First-principles data

Holes in B2 SrO was studied in r2SCAN + spin-orbit coupling, where its S at carrier concentration 1e+18 cm⁻³ and T = 900 K equals 855 μV K⁻¹, its S at carrier concentration 1e+19 cm⁻³ and T = 900 K equals 657 μV K⁻¹, its S at carrier concentration 1e+20 cm⁻³ and T = 900 K equals 460 μV K⁻¹ and its S at carrier concentration 1e+21 cm⁻³ and T = 900 K equals 270 μV K⁻¹.

A Co atom occupying a Zn lattice site (Co_{Zn}) in trigonal Zn2CaSb2 (space group P-3m1) was studied in r2SCAN+rVV10 with HSE06 band edges (remark: further charges may be stable), where its acceptor ionization energy (0/-) equals 0.10 eV and its acceptor level (0/-) below E_c equals 0.41 eV.

Within DFT-r2SCAN, FrAgF5 (space group C2/m) (-1% biaxial strain in the (010) plane) is found to have a distance from fluorine to the furthest atom in its first coordination sphere of 2.115 angstrom and a strain perpendicular to the (010) plane of 0.305 %.

Within DFT-r2SCAN, monoclinic ordered AgGaSe1.5S0.5 (space group C2) is found to have a Raman shift Δν̃ of the most intense peak of 197 1/cm, a strongest Raman peak area as % of total spectral area of 39, a scattering efficiency of the most intense Raman band of 3100 ×10⁻⁹ per cm per sr, a Raman efficiency (total) of 8100 ×10⁻⁹ per cm per sr and an average electronic permittivity ε_el of 7.33.

Within DFT-r2SCAN, tetragonal PtFe3Ti4 (space group P4/mmm) is found to have a Fermi-level density of states g(E_F) in the presence of SOC of 0.56 per eV per atom and a cohesive energy including spin-orbit coupling of 5.12 eV per atom.

A random alloy of GexPb1−xTe (x = 0.743) (space group R3m) was studied in r2SCAN+rVV10, where its ΔH_mix equals 25.7 meV atom⁻¹, its enthalpic interaction parameter equals 0.269 eV per shared site, its ρ_calc equals 6.64 g cm⁻³ and its volume expansion relative to Vegard's rule equals 1.8 %.

Te on the Zr site (Te_{Zr}) in orthorhombic Zr2CaTeO8 (space group Cmmm) was studied in r2SCAN with HSE06 band edges (remark: further charges may be stable), where its transition level (2+/0) above E_v equals 2.14 eV and its transition level (2+/0) below E_c equals 1.79 eV.

tetragonal SnCaF4 (space group P4/mmm) was studied in DFT-r2SCAN, where its G-modulus equals 31.0 GPa, its Young's modulus equals 82.7 GPa, its Poisson's ratio ν equals 0.33, its ρ_calc equals 4.36 g cm⁻³, its K equals 82.6 GPa and its universal elastic anisotropy (A_U) equals 0.30.

Within DFT-HSE06, triclinic Ho2ZnS2O14Te2 (011) (space group P-1) (O-terminated, with half a plane of S2O2, O, O and Ho beneath, from the bulk band edges) (remark: 4f levels left out) is found to have a surface ionization potential (IP) of 10.53 eV.

tetragonal Cu3RuSc4 (space group P4/mmm) was studied in DFT-r2SCAN, where its λ_dip (reflectance) equals 420 nm and its dip reflectance equals 34 %.

rhombohedral CuPd (space group R-3m) was studied in EAM (force field), where its cell volume per atom equals 13.5 A^3/atom. In the lab, CuPd (Pm-3m) shows a volume of 13.34 Å³/atom (diffraction).

rhombohedral Al3CoO6 (space group R3) (at T = 600 K) was studied in r2SCAN+U, where its lattice contribution to the thermal conductivity equals 15 W m⁻¹ K⁻¹, its phonon thermal conductivity of the isotopically pure crystal equals 15 W m⁻¹ K⁻¹, its lattice thermal conductivity κ_L for 100 nm grains equals 11 W m⁻¹ K⁻¹, its thermal diffusivity of the lattice equals 3.4 mm²/s, its ρc_v equals 4.29 MJ/(m³ K) and its C_v-weighted anharmonic phonon linewidth as % of frequency equals 1.4.

Holes in Ag2GaAlS4 (space group I-4) was studied in HSE06 + spin-orbit coupling, where its peak relaxation-time-normalized power factor at 300 K equals 29 ×10¹⁰ W/(m K² s), its peak relaxation-time-normalized power factor at 600 K equals 44 ×10¹⁰ W/(m K² s) and its peak relaxation-time-normalized power factor at 900 K equals 48 ×10¹⁰ W/(m K² s).

Within DFT-r2SCAN, orthorhombic WNb5 (space group Cmmm) is found to have a bulk modulus B of 194 GPa.

tetragonal ZnCuTi4 (space group P4/mmm) was studied in DFT-r2SCAN, where its distance between the nearest titanium and copper atoms equals 2.69 angstrom and its distance between the nearest titanium and zinc atoms equals 2.75 angstrom.

Within r2SCAN shifted to the HSE06 gap + spin-orbit coupling, γ-BiB3O6 (space group P21/c) is found to have an absorption threshold for vertical transitions at α = 1 μm⁻¹ of 4.59 eV, a computed absorption edge offset above E_g of 0.20 eV, an absorption threshold for vertical transitions at α = 10 μm⁻¹ of 4.91 eV, an absorption coefficient at 589 nm from direct transitions of 0.00 per μm and an ideal PCE at 0.5 μm absorber thickness (direct transitions only) of 0.0 %.

Within r2SCAN + spin-orbit coupling, rhombohedral Sb2TeSe2 (space group R3m) (remark: The undoped crystal's own electrons and holes change the coefficient by 10 μV/K or more up to 10¹⁹ per cm³ at 600 K and up to 10²⁰ at 900 K, and the second set's often at heavier doping and lower temperature too. Those values hang on the gap, and on giving electrons and holes the same relaxation time. r2SCAN usually makes a gap too narrow. HSE06 gives these bands a gap of 0.32 eV) is found to have an intrinsic σ/τ along the a axis at 300 K of 0.019 ×10¹⁸ per Ω m s, an intrinsic σ/τ along the a axis at 600 K of 0.51 ×10¹⁸ per Ω m s, an intrinsic σ/τ along the a axis at 900 K of 2.2 ×10¹⁸ per Ω m s, an intrinsic σ/τ along c at 300 K of 0.0094 ×10¹⁸ per Ω m s, an intrinsic σ/τ along c at 600 K of 0.25 ×10¹⁸ per Ω m s and an intrinsic σ/τ along c at 900 K of 1.0 ×10¹⁸ per Ω m s.

orthorhombic MoY2O5 (space group Pnma) (at T = 300 K) was studied in r2SCAN+U, where its median MFP of heat-carrying phonons equals 48 nm, its median v_g (heat carriers) equals 3.8 km s⁻¹ and its median heat-carrier lifetime equals 12 ps.

rhombohedral Sc5Zn6N9 (space group R-3m) was studied in DFT (LDA), where its magnetic moment per atom equals 0.00 μB/atom.

Cu5Sn (space group C2/m) (on the lattice of Pt5Sn) was studied in DFT-r2SCAN, where its mean density of states in a window of roughly ±0.2 eV centred on E_F equals 0.307 states/eV per atom.

monoclinic C10H10Cl2N2Pd (space group C2/c) was studied in r2SCAN+rVV10, where its average QTAIM atomic volume of N equals 12.0 Å3, its average QTAIM atomic volume of H equals 6.2 Å3, its average QTAIM atomic volume of Pd equals 18.3 Å3, its average QTAIM atomic volume of C equals 10.7 Å3 and its average QTAIM atomic volume of Cl equals 31.6 Å3.

Within DFT-HSE06, a C–H defect pair (C_{As}–H_{i}) in cubic BAs (space group F-43m) is found to have an E_b ((C_{As}-H_{i})^{0} formed from C_{As}^{-} + H_{i}^{+}, energy released on pairing) of 1.93 eV and an E_b ((C_{As}-H_{i})^{-} formed from C_{As}^{-} + H_{i}^{0}, energy released on pairing) of 1.37 eV.

Within DFT-r2SCAN, Ca2Pd3Ga4Al (space group P-4m2) is found to have a bulk modulus B of 87 GPa.

Within r2SCAN with hybrid band edges, the WS2 monolayer/a-Ti0.6Y0.4O1.8 interface (remark: a learned potential made the glass; this method failed its lab check) is found to have an electron injection barrier of 1.082 eV and a hole injection barrier of 1.915 eV.

Within DFT-r2SCAN, perovskite CdVO3 (space group Pnma) is found to have a G-modulus of 88 GPa and a Young's modulus of 232 GPa.

FrZnCrF6 (space group Imma) was studied in DFT-HSE06, where its computed lowest direct bandgap equals 5.41 eV and its computed E_g (with SOC) equals 5.39 eV.

Within DFT-PBEsol, cubic SnBaNaK (space group F-43m) is found to have a bulk modulus B of 19 GPa.

Within r2SCAN+rVV10, SrYAgSe3 (space group C2/m) is found to have a 4d orbital population per Ag atom (occupied states) of 9.8, a VBM-referenced center of mass of the occupied Ag 4d partial DOS of -3.72 eV, a 4d orbital population per Y atom (occupied states) of 1.8, a 4p orbital population per Se atom (occupied states) of 5.0 and a VBM-referenced center of mass of the occupied Se 4p partial DOS of -2.59 eV.

tetragonal ZnZr4Hf (space group P4/mmm) was studied in DFT-PBEsol, where its lowest zone-centre optic mode frequency (negative when imaginary) equals 51.77 1/cm, its 300 K lattice-scattering resistivity in the basal plane equals 53.57 uOhm cm, its phonon resistivity ρ_ph parallel to c at T = 300 K equals 121.9 uOhm cm, its λ_e-ph equals 0.868 and its electron mean free path λ (300 K) equals 1.949 nm.

rock-salt YN (210) (YN-terminated, with YN beneath, from the bulk band edges) was studied in DFT-HSE06, where its surface ionization potential (IP) equals 3.69 eV.

SnGe7 (space group I-42m) was studied in DFT-PBEsol, where its mean density of states in a window of roughly ±0.4 eV centred on E_F equals 0.434 states/eV per atom and its highest zone-center phonon frequency of the computed cell equals 200.5 1/cm.

rhombohedral ordered PbZnS1.5Se0.5 (space group R3m) was studied in DFT-PBEsol, where its lowest zone-centre optic mode frequency (negative when imaginary) equals -26.86 1/cm.